compound  space group  case  method  remark  result  measured
beta-molybdenum monoboride (010)  Cmcm, orthorhombic  terminated by B over Mo  r2SCAN  -  surface energy 2.80 J/m²  -
Ir3ZnIn2  P4/mmm  -  r2SCAN  -  states at the Fermi level per eV per atom of its element (Ir 5d) 0.29; states at the Fermi level per eV per atom of its element (Zn 3d) 0.012; states at the Fermi level per eV per atom of its element (In 5s) 0.006; states at the Fermi level per eV per atom of its element (In 5p) 0.072  -
ZnSnO3  R3m  sheet, 3 layers  PBEsol+D3  doubtful  work function 5.36 eV  -
SrHfV₂O₈  C2/m, monoclinic  -  r2SCAN  without LO-TO splitting  highest zone-center phonon 973 cm⁻¹  -
La₂YGa₂  P4/mbm, tetragonal  -  r2SCAN  -  bulk modulus 53 GPa  -
RbRh(SeO₄)₂  R3̄, rhombohedral  -  r2SCAN with spin–orbit coupling  -  r2SCAN gap with the coupling 2.23 eV  -
MnGaTaO₆  P4₂nm, tetragonal  at 300 K  r2SCAN+U  -  median free path (heat carriers) 62 nm; median speed (heat carriers) 3.5 km/s; median lifetime (heat carriers) 16 ps  -
zinc telluride  P6₃/mmc, hexagonal  started as Cmcm  PET-MAD-S 1.6 (machine-learned potential)  -  volume 29.4 Å³ per atom  ZnTe (F-43m): volume 28.22 Å³/atom (diffraction)
melt-quenched amorphous Zr₂₅.₇Mg₁₁.₅O₆₂.₈  -  -  r2SCAN+rVV10  a learned potential made the glass; this method failed its lab check; its conductivities tend to be low  Allen-Feldman thermal conductivity (100 K) 0.507 W/(m K); Allen-Feldman thermal conductivity (150 K) 0.738 W/(m K); Allen-Feldman thermal conductivity (200 K) 0.901 W/(m K); Allen-Feldman thermal conductivity (250 K) 1.01 W/(m K); Allen-Feldman thermal conductivity (400 K) 1.18 W/(m K); Allen-Feldman thermal conductivity (500 K) 1.23 W/(m K)  -
BiSb₃Te₃S₃  Cm, monoclinic  -  HSE06 with spin–orbit coupling  -  undoped conductivity over relaxation time (best conducting, 300 K) 0.0045 ×10¹⁸ per Ω m s; undoped conductivity over relaxation time (best conducting, 600 K) 0.17 ×10¹⁸ per Ω m s; undoped conductivity over relaxation time (best conducting, 900 K) 0.81 ×10¹⁸ per Ω m s; undoped conductivity over relaxation time (second, 300 K) 0.0030 ×10¹⁸ per Ω m s; undoped conductivity over relaxation time (second, 600 K) 0.12 ×10¹⁸ per Ω m s; undoped conductivity over relaxation time (second, 900 K) 0.54 ×10¹⁸ per Ω m s  -
La₃Mg₇Ag₄  C2/m, monoclinic  -  r2SCAN  -  interband ε2 (3 eV) 5.5; interband ε2 (5 eV) 4.4  -
Ca₂HfZrAs₄  P2/m, monoclinic  -  r2SCAN  -  absorption of a small sphere in water (400 to 700 nm) 16 μm²/μm³; absorption of a small sphere in water (700 to 1350 nm) 3.8 μm²/μm³  -